Computed values

formula, symmetry, functional, phonon entropy at 50 K [J/(mol K)], phonon entropy at 100 K [J/(mol K)], phonon entropy at 200 K [J/(mol K)], phonon entropy at 298 K [J/(mol K)], phonon entropy at 600 K [J/(mol K)], phonon entropy at 1000 K [J/(mol K)], observed
B20 NiSi, P2₁3, r2SCAN, 2.6, 12.6, 34.2, 51.0, 83.6, 108.6, "NiSi (Pnma): standard entropy = 47.58 J/(mol K) (298.15 K, adiabatic calorimetry)"